According to DFT-r2SCAN, La2MgIr2 (Immm) has a B0 of 93 GPa.

According to DFT-r2SCAN, V9Ir (C2/m) has a B0 of 218 GPa.

According to MACE-MPA-0 (machine-learned potential), CdZrSi2O7 (C2) has a B0 of 135 GPa.

According to PET-OMAD-S (machine-learned potential), Cu2HfS3 (C2/m) has a B0 of 57 GPa.

According to DFT-PBEsol, ordered Mg0.25Hg0.75Te (P-43m) has a B0 of 40 GPa.

At the DFT-r2SCAN level, CuNbTe2 (P21/m) shows a B0 of 70 GPa.

At the DFT-HSE06 level, Sr2RhAl (R3m) shows a B0 of 28 GPa.

At the DFT (LDA) level, RbTiO2 (R-3m) shows a B0 of 137 GPa.

At the r2SCAN+rVV10 level, NdTeCl (P4/nmm) shows a B0 of 67 GPa.

At the DFT-r2SCAN level, TiFeRh4Zn2 (P4/mmm) shows a B0 of 211 GPa.

At the DFT-r2SCAN level, Sc2CoPdC (P4/mmm) shows a B0 of 137 GPa.

According to BEEF-vdW, NbFeCoSi (F-43m) has a B0 of 217 GPa.

According to DFT-HSE06, Ti5Fe (P4/mmm) has a B0 of 138 GPa.

At the DFT-r2SCAN level, Ba3Hf5O13 (I-4m2) shows a B0 of 175 GPa.

According to DFT-r2SCAN, Na4NpO4(OH)3·2H2O (P-1) has a B0 of 36 GPa.

According to DFT-HSE06, LaLiIn5 (P4/mmm) has a B0 of 46 GPa.

According to PET-MAD-S 1.6 (machine-learned potential), Cd4Ag (I4/m) has a B0 of 64 GPa.

According to DFT-r2SCAN, ordered Cs0.5K0.5ZnP (P-3m1) (fixed CsKZn2As2 cell) has a B0 of 27 GPa.

According to DFT-PBEsol, Mn2PtSn (F-43m) (remark: not the ground state) has a B0 of 67 GPa.

According to r2SCAN+rVV10, rock-salt erbium bismuthide has a B0 of 63 GPa.

At the DFT-r2SCAN level, YScZn6 (P4/mmm) shows a B0 of 84 GPa.

At the DFT-r2SCAN level, YNi4In6 (I-42m) shows a B0 of 98 GPa.

At the DFT-r2SCAN level, La2BiV2O8(PO4) (C2/c) shows a B0 of 123 GPa.

At the DFT-r2SCAN level, ordered GaSb0.125As0.875 (F-43m) shows a B0 of 69 GPa.

At the r2SCAN+rVV10 level, Th2CN (R-3m) shows a B0 of 174 GPa.

At the DFT-r2SCAN level, La2MnIr4Ge3 (P-4m2) shows a B0 of 154 GPa.

In experiments on HoVO4 (I41/amd), the bulk modulus is 143 GPa (powder, high-pressure X-ray diffraction in argon). According to BLYP, zircon-type holmium orthovanadate has a B0 of 124 GPa.

According to SevenNet-l3i5 (machine-learned potential), TaTiMn (Imma) has a B0 of 199 GPa.

At the DFT-PBEsol level, Mg4Zn3O7 (I4/mmm) shows a B0 of 170 GPa.

According to r2SCAN+U, MnPdO4 (P21/c) has a B0 of 219 GPa.

At the DFT-r2SCAN level, Co4Ga3Ge (Im-3m) shows a B0 of 187 GPa.

At the SevenNet-l3i5 (machine-learned potential) level, Ti6W5Co (Immm) shows a B0 of 191 GPa.